compound, space group, case, functional, volume [Å³/atom], experiment
ZrTi3S8, R-3m, at 1.5 GPa, DFT-LDA, 18, -
tetragonal BaCu2Al2, "I4/mmm, No. 139", -, r²SCAN, 22, -
Ti4Pd5Zn, P4/mmm, -, r²SCAN, 15, -
tetragonal Li2GaVO4, "I-4, No. 82", -, HSE, 11, -
HfMoSi2C4, P3m1, -1% biaxial strain in the (0001) plane, GGA-PBEsol, 12, -
orthorhombic Sc3Rh2Si3, "Cmcm, No. 63", -, r²SCAN, 17, -
Ca3Ga3Sn2O12, Ia-3d, -, r²SCAN, 12, -
cubic MnNi4Pd, "F-43m, No. 216", -, r²SCAN, 12, -
tetragonal Ni6InGaN, "P4/nmm, No. 129", -, r²SCAN, 11, -
trigonal ordered TlGaS1.5Te0.5, "P3m1, No. 156", at 0.5 GPa, MACE-MPA-0+D3(BJ) (machine-learned potential), 27, -
tetragonal Cu4Mn13Al11Te32, "P-4, No. 81", -, r2SCAN+rVV10, 30, -
cubic Sc6Ni7Zn16, "Fm-3m, No. 225", -, r²SCAN, 15, -
orthorhombic Ba2Mn2FeCoP4, "C222, No. 21", -, HSE, 18, -
La2O2Te, I4/mmm, -, SCAN, 22, volume = 22.13 Å³/atom (diffraction)
Zr3Ru, Pm-3n, -, GGA-PBEsol, 19, -
hexagonal Mn6GaGe, "P-6m2, No. 187", -, r2SCAN+rVV10, 14, -